DFT results

DFT-r2SCAN run on Ni₃Mn₃Fe (R3m), uniaxial strain ε = -0.8% along [0001] finished: V/N = 10.3 Å³ per atom
DFT-r2SCAN run on CdNa₂O₂ (C2/c) finished: V/N = 14.9 Å³ per atom
BLYP run on OsTiTe (F4̄3m) finished: V/N = 20.7 Å³ per atom
r²SCAN+rVV10 run on SnCdMgCl₆ (P3̄1c) finished: V/N = 25.3 Å³ per atom
r²SCAN+rVV10 run on Bi₂Co (C2/m) finished: V/N = 23.8 Å³ per atom
PET-MAD-S 1.6 (machine-learned potential) run on InNb₄Te₄Se₄ (F4̄3m) finished: V/N = 27.2 Å³ per atom
r²SCAN+U run on Ni₂KRb₂F₇ (I4/mmm) finished: V/N = 14.9 Å³ per atom
DFT-r2SCAN run on Ga₃AlAsBi₃ (Pmm2) finished: V/N = 29.5 Å³ per atom
DFT-r2SCAN run on ScGeNbO₆ (Pbcn) finished: V/N = 10.8 Å³ per atom
optB88-vdW run on VMo2PtTe8 (P2/m) finished: V/N = 27.4 Å³ per atom
r²SCAN+rVV10 run on MoHf₂O₆ (P2₁/c), without spin polarization finished: V/N = 11.9 Å³ per atom
DFT-HSE06 run on Ga₃In₄P₃As₄ (R3m), uniaxial strain ε = -3% along [0001] finished: V/N = 24.5 Å³ per atom
DFT-r2SCAN run on CuTlF₃ (I4/mcm) finished: V/N = 14.2 Å³ per atom
DFT-r2SCAN run on Cu₂Ni₃Y (P6/mmm) finished: V/N = 13.6 Å³ per atom
DFT (LDA) run on alpha-BaZn2As2 (Pnma) finished: V/N = 21.6 Å³ per atom [measured: volume = 23.19 Å³/atom (diffraction)]
DFT-PBEsol run on Ni₂CaSrO₄ (I4/mmm) (remark: doubtful) finished: V/N = 11.9 Å³ per atom